First-principles data

Task: estimate the DFT (PBEsol) result for Lu (P63/mmc).
Answer: lowest ω_opt(Γ) (< 0 if imaginary) 73.09 cm^-1, coefficient of linear expansion at room temperature averaged over the three principal axes 8.667 ×10⁻⁶ K⁻¹, linear thermal expansion coefficient perpendicular to the c axis at room temperature 5.660 ×10⁻⁶ K⁻¹, linear expansion coefficient α∥c at room temperature 14.68 ×10⁻⁶ K⁻¹, average Grüneisen parameter at room temperature 0.854 and CP(T = 300 K) 25.85 J/(mol K)
In the lab, it shows a linear thermal expansion coefficient of 9.9 10⁻⁶/K (hexagonal), a linear thermal expansion coefficient of 4.8 10⁻⁶/K (in the basal plane, 295 K, CRC Handbook rare-earth table), a linear thermal expansion coefficient of 20 10⁻⁶/K (along c, 293 K), a Grüneisen parameter of 1.15 (hcp) and a heat capacity of 27.1 J/(mol K) (hexagonal, 298 K).

Q: What does DFT (PBEsol) give for InBNAs (R3m)?
A: The lowest ω_opt(Γ) (< 0 if imaginary) is 104.0 cm^-1, the coefficient of linear expansion at room temperature averaged over the three principal axes is 5.552 ×10⁻⁶ K⁻¹, the linear thermal expansion coefficient perpendicular to the c axis at room temperature is 5.957 ×10⁻⁶ K⁻¹, the linear expansion coefficient α∥c at room temperature is 4.744 ×10⁻⁶ K⁻¹, the average Grüneisen parameter at room temperature is 0.963 and the CP(T = 300 K) is 74.76 J/(mol K).

Task: estimate the DFT (PBEsol) result for ZrSiO (P4/nmm).
Answer: lowest ω_opt(Γ) (< 0 if imaginary) 153.8 cm^-1, coefficient of linear expansion at room temperature averaged over the three principal axes 9.449 ×10⁻⁶ K⁻¹, linear thermal expansion coefficient perpendicular to the c axis at room temperature 10.60 ×10⁻⁶ K⁻¹, linear expansion coefficient α∥c at room temperature 7.157 ×10⁻⁶ K⁻¹, average Grüneisen parameter at room temperature 1.976 and CP(T = 300 K) 63.75 J/(mol K)

Task: estimate the DFT (PBEsol) result for CdZn2S2Te (P3m1).
Answer: lowest ω_opt(Γ) (< 0 if imaginary) 40.68 cm^-1, coefficient of linear expansion at room temperature averaged over the three principal axes 6.504 ×10⁻⁶ K⁻¹, linear thermal expansion coefficient perpendicular to the c axis at room temperature 7.506 ×10⁻⁶ K⁻¹, linear expansion coefficient α∥c at room temperature 4.500 ×10⁻⁶ K⁻¹, average Grüneisen parameter at room temperature 0.730 and CP(T = 300 K) 140.70 J/(mol K)

Task: estimate the DFT (PBEsol) result for hexagonal nickel(II) sulfide (NiS).
Answer: lowest ω_opt(Γ) (< 0 if imaginary) 94.15 cm^-1, coefficient of linear expansion at room temperature averaged over the three principal axes 14.10 ×10⁻⁶ K⁻¹, linear thermal expansion coefficient perpendicular to the c axis at room temperature 14.02 ×10⁻⁶ K⁻¹, linear expansion coefficient α∥c at room temperature 14.27 ×10⁻⁶ K⁻¹, average Grüneisen parameter at room temperature 2.204 and CP(T = 300 K) 48.34 J/(mol K)
In experiments on NiS (R3m), the linear thermal expansion coefficient is 14.5 10⁻⁶/K (295 K). In experiments on NiS (γ, R3m), the heat capacity is 47.1 J/(mol K) (298.15 K).

Task: estimate the DFT (PBEsol) result for cubic Laves phase Au₂Na.
Answer: lowest ω_opt(Γ) (< 0 if imaginary) 59.82 cm^-1, coefficient of linear expansion at room temperature averaged over the three principal axes 15.36 ×10⁻⁶ K⁻¹, average Grüneisen parameter at room temperature 1.965, CP(T = 300 K) 75.45 J/(mol K) and entropy at 298.15 K 131.64 J/(mol K)

Q: What does DFT (PBEsol) give for RhAl₃ (P6̄m2)?
A: The lowest ω_opt(Γ) (< 0 if imaginary) is 104.2 cm^-1, the coefficient of linear expansion at room temperature averaged over the three principal axes is 13.88 ×10⁻⁶ K⁻¹, the linear thermal expansion coefficient perpendicular to the c axis at room temperature is 16.72 ×10⁻⁶ K⁻¹, the linear expansion coefficient α∥c at room temperature is 8.182 ×10⁻⁶ K⁻¹, the average Grüneisen parameter at room temperature is 1.834 and the CP(T = 300 K) is 93.64 J/(mol K).

Task: estimate the DFT (PBEsol) result for omega-phase zirconium (Zr).
Answer: lowest ω_opt(Γ) (< 0 if imaginary) 66.64 cm^-1, coefficient of linear expansion at room temperature averaged over the three principal axes 6.976 ×10⁻⁶ K⁻¹, linear thermal expansion coefficient perpendicular to the c axis at room temperature 10.27 ×10⁻⁶ K⁻¹, linear expansion coefficient α∥c at room temperature 0.397 ×10⁻⁶ K⁻¹, average Grüneisen parameter at room temperature 1.152 and CP(T = 300 K) 24.94 J/(mol K)
In the lab, Zr (P63/mmc) shows a Grüneisen parameter of 0.77 (at normal volume (V/V0 = 1)). In the lab, Zr (hcp, P63/mmc) shows a linear thermal expansion coefficient of 5.85 10⁻⁶/K (293 K) and a linear thermal expansion coefficient of 5.64 10⁻⁶/K (in the basal plane). In the lab, Zr (hexagonal, P63/mmc) shows a heat capacity of 25.4 J/(mol K) (293 K). In the lab, Zr (α, P63/mmc) shows a linear thermal expansion coefficient of 6.96 10⁻⁶/K (along c).

Q: What does DFT (PBEsol) give for alpha′-Ag₃In (Pm3̄m)?
A: The lowest ω_opt(Γ) (< 0 if imaginary) is 97.22 cm^-1, the coefficient of linear expansion at room temperature averaged over the three principal axes is 20.11 ×10⁻⁶ K⁻¹, the average Grüneisen parameter at room temperature is 2.709, the CP(T = 300 K) is 103.36 J/(mol K) and the entropy at 298.15 K is 179.28 J/(mol K).
Experiment gives Ag3In (alloy, P63/mmc) a linear thermal expansion coefficient of 18.63 10⁻⁶/K (343 to 523 K, thermomechanical analysis).

Task: estimate the PET-OMAD-S (machine-learned potential) result for NbWMo₂ (Fm3̄m).
Answer: lowest ω_opt(Γ) (< 0 if imaginary) 179.9 cm^-1, coefficient of linear expansion at room temperature averaged over the three principal axes 5.249 ×10⁻⁶ K⁻¹, average Grüneisen parameter at room temperature 1.576, CP(T = 300 K) 93.80 J/(mol K) and entropy at 298.15 K 118.84 J/(mol K)

Task: estimate the PET-OMAD-S (machine-learned potential) result for RbBi2 (Fd-3m).
Answer: lowest ω_opt(Γ) (< 0 if imaginary) 41.60 cm^-1, coefficient of linear expansion at room temperature averaged over the three principal axes 25.75 ×10⁻⁶ K⁻¹, average Grüneisen parameter at room temperature 2.045, CP(T = 300 K) 77.88 J/(mol K) and entropy at 298.15 K 176.97 J/(mol K)

Q: What does DFT (PBEsol) give for alpha-hafnium (Hf) (under an applied pressure of 3 GPa)?
A: The lowest ω_opt(Γ) (< 0 if imaginary) is 77.89 cm^-1, the coefficient of linear expansion at room temperature averaged over the three principal axes is 5.650 ×10⁻⁶ K⁻¹, the average Grüneisen parameter at room temperature is 1.072, the CP(T = 300 K) is 25.11 J/(mol K) and the entropy at 298.15 K is 44.27 J/(mol K).
Experimentally, Hf (P63/mmc) at ambient pressure has a Grüneisen parameter of 0.98 and a standard entropy of 43.6 J/(mol K) (298 K). Experimentally, Hf (hcp, P63/mmc) at ambient pressure has a linear thermal expansion coefficient of 5.9 10⁻⁶/K (273 to 1273 K) and a heat capacity of 25.74 J/(mol K) (298.15 K).

Task: estimate the PET-OMAD-S (machine-learned potential) result for In₂AlN₃ (P3̄m1).
Answer: lowest ω_opt(Γ) (< 0 if imaginary) 114.0 cm^-1, coefficient of linear expansion at room temperature averaged over the three principal axes 12.35 ×10⁻⁶ K⁻¹, linear thermal expansion coefficient perpendicular to the c axis at room temperature 13.96 ×10⁻⁶ K⁻¹, linear expansion coefficient α∥c at room temperature 9.117 ×10⁻⁶ K⁻¹, average Grüneisen parameter at room temperature 2.316 and CP(T = 300 K) 124.20 J/(mol K)

Q: What does DFT (PBEsol) give for CSi₇ (P3m1)?
A: The lowest ω_opt(Γ) (< 0 if imaginary) is 77.80 cm^-1 and the CP(T = 300 K) is 156.16 J/(mol K).

Q: What does DFT (PBEsol) give for 3R-cuprous aluminate (CuAlO2) (under an applied pressure of 6 GPa)?
A: The lowest ω_opt(Γ) (< 0 if imaginary) is 150.3 cm^-1, the coefficient of linear expansion at room temperature averaged over the three principal axes is 5.665 ×10⁻⁶ K⁻¹, the linear thermal expansion coefficient perpendicular to the c axis at room temperature is 8.123 ×10⁻⁶ K⁻¹, the linear expansion coefficient α∥c at room temperature is 0.749 ×10⁻⁶ K⁻¹, the average Grüneisen parameter at room temperature is 1.125 and the CP(T = 300 K) is 69.56 J/(mol K).
In the lab, CuAlO2 (delafossite, R-3m) at ambient pressure shows a linear thermal expansion coefficient of 4.1 10⁻⁶/K (along c, 298 to 1273 K), a linear thermal expansion coefficient of 11 10⁻⁶/K (along a) and a linear thermal expansion coefficient of 4.1 10⁻⁶/K (along c).

Task: estimate the DFT (PBEsol) result for In3NP2 (P3m1).
Answer: lowest ω_opt(Γ) (< 0 if imaginary) 44.95 cm^-1, coefficient of linear expansion at room temperature averaged over the three principal axes 4.945 ×10⁻⁶ K⁻¹, linear thermal expansion coefficient perpendicular to the c axis at room temperature 6.238 ×10⁻⁶ K⁻¹, linear expansion coefficient α∥c at room temperature 2.359 ×10⁻⁶ K⁻¹, average Grüneisen parameter at room temperature 0.681 and CP(T = 300 K) 132.72 J/(mol K)

Task: estimate the DFT (PBEsol) result for calcite-type gallium borate (GaBO3).
Answer: lowest ω_opt(Γ) (< 0 if imaginary) 214.7 cm^-1, coefficient of linear expansion at room temperature averaged over the three principal axes 6.196 ×10⁻⁶ K⁻¹, average Grüneisen parameter at room temperature 1.222, CP(T = 300 K) 77.80 J/(mol K) and entropy at 298.15 K 63.80 J/(mol K)

Task: estimate the DFT (PBEsol) result for TaCu₂Ga (Fm3̄m).
Answer: lowest ω_opt(Γ) (< 0 if imaginary) 151.5 cm^-1, coefficient of linear expansion at room temperature averaged over the three principal axes 12.55 ×10⁻⁶ K⁻¹, average Grüneisen parameter at room temperature 2.250, CP(T = 300 K) 99.40 J/(mol K) and entropy at 298.15 K 156.96 J/(mol K)

Task: estimate the PET-OMAD-S (machine-learned potential) result for lithium metasilicate (Li₂SiO₃) (Cmc2₁).
Answer: lowest ω_opt(Γ) (< 0 if imaginary) 200.7 cm^-1, coefficient of linear expansion at room temperature averaged over the three principal axes 12.57 ×10⁻⁶ K⁻¹, average Grüneisen parameter at room temperature 1.024, CP(T = 300 K) 101.10 J/(mol K) and entropy at 298.15 K 80.64 J/(mol K)
When it is measured, the linear thermal expansion coefficient is 11 10⁻⁶/K (293 to 873 K), the heat capacity is 23.68 cal/(mol K) (298 K) and the standard entropy is 83.7 J/(mol K) (orthorhombic, 298 K).

Task: estimate the PET-OMAD-S (machine-learned potential) result for BaAuAs (P6₃/mmc).
Answer: lowest ω_opt(Γ) (< 0 if imaginary) 50.31 cm^-1, coefficient of linear expansion at room temperature averaged over the three principal axes 15.54 ×10⁻⁶ K⁻¹, linear thermal expansion coefficient perpendicular to the c axis at room temperature 10.37 ×10⁻⁶ K⁻¹, linear expansion coefficient α∥c at room temperature 25.88 ×10⁻⁶ K⁻¹, average Grüneisen parameter at room temperature 1.665 and CP(T = 300 K) 74.97 J/(mol K)

Q: What does DFT (PBEsol) give for InAl₂P₂N (I4̄m2)?
A: The lowest ω_opt(Γ) (< 0 if imaginary) is 79.65 cm^-1, the coefficient of linear expansion at room temperature averaged over the three principal axes is 4.374 ×10⁻⁶ K⁻¹, the average Grüneisen parameter at room temperature is 0.641, the CP(T = 300 K) is 123.72 J/(mol K) and the entropy at 298.15 K is 135.30 J/(mol K).

Task: estimate the DFT (PBEsol) result for TiOS (P2₁3).
Answer: lowest ω_opt(Γ) (< 0 if imaginary) 174.2 cm^-1, coefficient of linear expansion at room temperature averaged over the three principal axes 6.375 ×10⁻⁶ K⁻¹, average Grüneisen parameter at room temperature 1.139, CP(T = 300 K) 60.87 J/(mol K) and entropy at 298.15 K 57.15 J/(mol K)

Task: estimate the PET-OMAD-S (machine-learned potential) result for GaAl₃As₄ (P4̄3m).
Answer: lowest ω_opt(Γ) (< 0 if imaginary) 76.70 cm^-1, coefficient of linear expansion at room temperature averaged over the three principal axes 4.437 ×10⁻⁶ K⁻¹, average Grüneisen parameter at room temperature 0.541, CP(T = 300 K) 180.00 J/(mol K) and entropy at 298.15 K 236.64 J/(mol K)

Q: What does PET-OMAD-S (machine-learned potential) give for KLaO₂ (R3̄m)?
A: The lowest ω_opt(Γ) (< 0 if imaginary) is 106.4 cm^-1, the coefficient of linear expansion at room temperature averaged over the three principal axes is 12.39 ×10⁻⁶ K⁻¹, the linear thermal expansion coefficient perpendicular to the c axis at room temperature is 13.97 ×10⁻⁶ K⁻¹, the linear expansion coefficient α∥c at room temperature is 9.230 ×10⁻⁶ K⁻¹, the average Grüneisen parameter at room temperature is 1.717 and the CP(T = 300 K) is 93.00 J/(mol K).

Task: estimate the PET-OMAD-S (machine-learned potential) result for RuSe2 (Pa-3) (at 6 GPa).
Answer: lowest ω_opt(Γ) (< 0 if imaginary) 136.1 cm^-1, coefficient of linear expansion at room temperature averaged over the three principal axes 6.508 ×10⁻⁶ K⁻¹, average Grüneisen parameter at room temperature 1.513, CP(T = 300 K) 68.52 J/(mol K) and entropy at 298.15 K 77.79 J/(mol K)
In experiments on RuSe2 (Pa-3) at ambient pressure, the linear thermal expansion coefficient is 8.87 10⁻⁶/K (powder, 298 K, X-ray diffraction) and the standard entropy is 80.8 J/(mol K) (298.15 K, adiabatic calorimetry). In experiments on RuSe2 (pyrite type, Pa-3) at ambient pressure, the heat capacity is 72.2 J/(mol K) (298 K).

Q: What does PET-OMAD-S (machine-learned potential) give for scheelite-type strontium tungstate (SrWO4)?
A: The lowest ω_opt(Γ) (< 0 if imaginary) is 66.00 cm^-1, the coefficient of linear expansion at room temperature averaged over the three principal axes is 11.52 ×10⁻⁶ K⁻¹, the average Grüneisen parameter at room temperature is 1.072, the CP(T = 300 K) is 117.00 J/(mol K) and the entropy at 298.15 K is 144.00 J/(mol K).
Measurements on SrWO4 (I41/a) find a linear thermal expansion coefficient of 5.86 10⁻⁶/K (in the basal plane, 303 K, quoted from Deshpande and Suryanarayana), a heat capacity of 125.5 J/(mol K) (298 K) and a standard entropy of 138.07 J/(mol K) (298 K).

Task: estimate the PET-OMAD-S (machine-learned potential) result for strontium nitride chloride (Sr₂NCl) (R3̄m).
Answer: lowest ω_opt(Γ) (< 0 if imaginary) 107.1 cm^-1, coefficient of linear expansion at room temperature averaged over the three principal axes 17.65 ×10⁻⁶ K⁻¹, linear thermal expansion coefficient perpendicular to the c axis at room temperature 13.43 ×10⁻⁶ K⁻¹, linear expansion coefficient α∥c at room temperature 26.09 ×10⁻⁶ K⁻¹, average Grüneisen parameter at room temperature 1.558 and CP(T = 300 K) 95.20 J/(mol K)

Task: estimate the DFT (PBEsol) result for L12 Pt₃Pb.
Answer: lowest ω_opt(Γ) (< 0 if imaginary) 85.50 cm^-1, coefficient of linear expansion at room temperature averaged over the three principal axes 12.29 ×10⁻⁶ K⁻¹, average Grüneisen parameter at room temperature 3.134, CP(T = 300 K) 102.04 J/(mol K) and entropy at 298.15 K 185.80 J/(mol K)

Task: estimate the PET-OMAD-S (machine-learned potential) result for cadmium cyanamide (CdCN₂) (R3̄m).
Answer: lowest ω_opt(Γ) (< 0 if imaginary) 192.1 cm^-1, coefficient of linear expansion at room temperature averaged over the three principal axes 10.00 ×10⁻⁶ K⁻¹, linear thermal expansion coefficient perpendicular to the c axis at room temperature 8.184 ×10⁻⁶ K⁻¹, linear expansion coefficient α∥c at room temperature 13.64 ×10⁻⁶ K⁻¹, average Grüneisen parameter at room temperature 1.136 and CP(T = 300 K) 71.44 J/(mol K)

Task: estimate the DFT (PBEsol) result for CaTl3 (Pm-3m).
Answer: lowest ω_opt(Γ) (< 0 if imaginary) 52.36 cm^-1, coefficient of linear expansion at room temperature averaged over the three principal axes 27.42 ×10⁻⁶ K⁻¹, average Grüneisen parameter at room temperature 2.144, CP(T = 300 K) 105.12 J/(mol K) and entropy at 298.15 K 218.48 J/(mol K)

Q: What does DFT (PBEsol) give for BaMg2Bi2 (P-3m1)?
A: The lowest ω_opt(Γ) (< 0 if imaginary) is 50.75 cm^-1, the coefficient of linear expansion at room temperature averaged over the three principal axes is 14.61 ×10⁻⁶ K⁻¹, the linear thermal expansion coefficient perpendicular to the c axis at room temperature is 12.83 ×10⁻⁶ K⁻¹, the linear expansion coefficient α∥c at room temperature is 18.16 ×10⁻⁶ K⁻¹, the average Grüneisen parameter at room temperature is 1.293 and the CP(T = 300 K) is 122.35 J/(mol K).

Q: What does DFT (PBEsol) give for cubic perovskite potassium zinc fluoride (KZnF3)?
A: The lowest ω_opt(Γ) (< 0 if imaginary) is 120.2 cm^-1, the coefficient of linear expansion at room temperature averaged over the three principal axes is 14.63 ×10⁻⁶ K⁻¹, the average Grüneisen parameter at room temperature is 1.262, the CP(T = 300 K) is 114.80 J/(mol K) and the entropy at 298.15 K is 151.15 J/(mol K).
Experimentally, it has a linear thermal expansion coefficient of 15 10⁻⁶/K (295 K, X-ray diffraction).